Calculated properties

| Formula | Symmetry | Case | Functional | Calculated bandgap [eV] | observed |
|---|---|---|---|---|---|
| HfZrS4 | P2/m | sheet, 2 layers | r2SCAN+rVV10 | 1.34 | - |
| GeAsTe2I | P3m1 | - | HSE06 | 0.90 | - |
| Ca5Se4I2 | P-3m1 | - | r2SCAN+rVV10 | 2.65 | - |
| YBO3 | R-3c, No. 167 | - | HSE06 | 7.05 | - |
| Ga2SeS | - | isolated sheet, bilayer, 0° twist, S atop Se | HSE06@PBE | 2.66 | - |
| La5Pt2 | C2/c, No. 15 | - | PBEsol | 0.00 | - |
| orthorhombic ZnSb | - | - | HSE06@PBE | 0.50 | band gap 0.56 eV (298 K, from conductivity slope or optical absorption edge, not stated which) |
| InAlP2 | P3m1 | - | PBE | 1.39 | Al0.5In0.5P (alloy, F-43m): smallest direct gap 2.69 eV (film, 5 K) |
| BaGa2SnSe6 | P1 | - | HSEsol | 2.50 | BaGa2SnSe6 (trigonal, R3): band gap 1.95 eV |
| zincblende BeS | F-43m, No. 216 | pressure: 3 GPa | GW (G0W0 from PBE) | 4.33 | BeS (F-43m) at ambient pressure: band gap 5.5 eV |
| AlS | P6_3/mmc, No. 194 | - | DD-RSH-CAM | 2.64 | - |
| Au2S | Pn-3m | - | HSE06@PBE | 2.57 | - |